DFT results

Zr2Ni7 (C2/m)
functional: MACE-MPA-0 (machine-learned potential)
average volume per atom: 13.1 A^3/atom
measured: volume 12.76 Å³/atom (diffraction)

Li2ReBr2Cl4 (P-1, no. 2)
functional: PBEsol+SOC
remark: not the ground state; doubtful
electron effective mass m*: 2.12 mₑ

ScPd2In7 (I4/mmm, no. 139)
functional: r²SCAN
absolute value of the nuclear quadrupole coupling constant of palladium: 19.7 MHz
highest ν_NQR(Pd): 5.91 MHz

ZrRhGe(0 0 1) slab (Pnma, no. 62), terminated by Rh over Ge
functional: r²SCAN
E_surf: 2.08 J/m^2